In the lab, TeO2 (P41212) shows a refractive index of 2.27 (at 633 nm). In the lab, TeO2 (alpha, tetragonal paratellurite, P41212) shows an electronic permittivity of 5.38 (single crystal, along c, 300 K, FT-IR reflectance). In the lab, TeO2 (tellurite, Pbca) shows a size of the birefringence of 0.35 (single crystal, at 671 nm). At the r2SCAN and r2SCAN+rVV10 level, TeO₂ in C2/c, no. 15 shows an ε∞ of 4.49, an ε_ion of 6.71, an optical index n of 2.12, a n_max − n_min of 0.394, a sub-bandgap reflectance of 0.129 and an electronic part of the polarisability (αel) of 5.90 Å³ per formula unit.
At the r2SCAN+rVV10 level, BaLaAuSeS₂ in Cmcm, no. 63 shows a modulus of the lanthanum nuclear quadrupole coupling e²Qq/h of 19.5 MHz, a highest NQR transition frequency for La of 4.03 MHz, a Vzz at the Se nucleus of -16.1 ×10²¹ V/m², an EFG asymmetry parameter η at the Se site of 0.56, a Vzz at the S nucleus of 9.87 ×10²¹ V/m² and an EFG asymmetry parameter η at the S site of 0.03.